InLaO3 [P63/mmc, #194], at 4 GPa / SevenNet-0 (machine-learned potential) / V/N 15.6 A^3/atom [experimental value: InLaO3 (Pnma) at ambient pressure: volume 13.97 Å³/atom (295 K, diffraction)]
Bi2Ca3LiH [Pnma, #62] / r²SCAN+rVV10 / V/N 24.8 A^3/atom
ZnCuV4 [P4/mmm, #123] / PET-OMat-S (machine-learned potential) / V/N 13.3 A^3/atom
Ge3Si2C [Cm, #8], at 6 GPa / GFN1-xTB (tight binding) / V/N 17.8 A^3/atom
YSH [P63/mmc, #194], -2% biaxial strain in the (11-20) plane / PET-OMat-S (machine-learned potential) / V/N 14.7 A^3/atom
ScTi4N5 [Immm] / r2SCAN meta-GGA / V/N 9.8 A^3/atom
ScCl3 [Pm-3m] / r2SCAN meta-GGA / V/N 30.6 A^3/atom [experimental value: ScCl3 (R-3): volume 26.11 Å³/atom (293 K, diffraction)]
Bi4CuNiLa2 [P-4m2, #115] / r²SCAN+rVV10 / V/N 26.1 A^3/atom
Ti2O3 [P21/c] / r²SCAN+U / V/N 10.8 A^3/atom [experimental value: Ti2O3 (R-3c): volume 10.53 Å³/atom (diffraction)]
PbPd7 [Fm-3m, #225], at 4 GPa / DFT (PBEsol) / V/N 15.1 A^3/atom
PuHgTl2Cl6 [R3, #146] / r²SCAN+U / V/N 37.8 A^3/atom
Na2AgPaSe4 [P2/m] / r²SCAN+rVV10 / V/N 24.4 A^3/atom
In6PAs5 [P-4m2, #115] / r2SCAN meta-GGA / V/N 28.0 A^3/atom
K2AcRhO5 [Immm] / r2SCAN meta-GGA / V/N 15.3 A^3/atom
NbTi4N [C2/c, #15] / r2SCAN meta-GGA / V/N 15.2 A^3/atom
MoMg3N4 [Pmn21, #31] / r²SCAN+rVV10 / V/N 12.7 A^3/atom
La3CI5 [P-1, #2] / r²SCAN+rVV10 / V/N 37.6 A^3/atom
TiPdTe2 [P21/c, #14] / r²SCAN+rVV10 / V/N 24.9 A^3/atom
Zr2Ir4SnSi [Amm2], 1 + 1 superlattice / DFT (PBEsol) / V/N 16.6 A^3/atom
C13H16O3Si [Cc] / r²SCAN+rVV10 / V/N 9.2 A^3/atom
Fe3Ta2Zr [P4/mmm, #123], spins ferromagnetic / HSE06 hybrid DFT (remark: doubtful) / V/N 16.1 A^3/atom
tungstenite (WS2) [P63/mmc, #194] / r²SCAN+rVV10 / V/N 18.1 A^3/atom [experimental value: volume 17.68 Å³/atom (diffraction)]
ZnRh3Nb2 [P4/mmm, #123] / SevenNet-l3i5 (machine-learned potential) / V/N 15.5 A^3/atom
Ba4Nb4O11 [P4/mmm] / r2SCAN meta-GGA / V/N 14.5 A^3/atom
tetragonal GaAgS2 / optB88-vdW / V/N 22.3 A^3/atom [experimental value: volume 21.30 Å³/atom (diffraction)]
ordered SnS0.2Te0.8 [Imm2, #44], -1.5% biaxial strain in the (100) plane / N12 / V/N 30.3 A^3/atom
Gd7LuO12 [I212121] / r2SCAN meta-GGA / V/N 15.5 A^3/atom
GaVCo2 [P4/mmm, #123] / r2SCAN meta-GGA / V/N 11.9 A^3/atom [experimental value: GaVCo2 (Fm-3m): volume 12.08 Å³/atom (diffraction)]
Sn2Se3 [C2/m, #12] / DFT-LDA / V/N 24.5 A^3/atom
KGeH3 [Pnma] / r2SCAN meta-GGA / V/N 16.7 A^3/atom
Al4Ru5Ta [P4/mmm, #123] / HSE06 hybrid DFT / V/N 13.7 A^3/atom
Rb2PuCl6 [P63mc] / r²SCAN+rVV10 / V/N 29.6 A^3/atom [experimental value: volume 31.11 Å³/atom (diffraction)]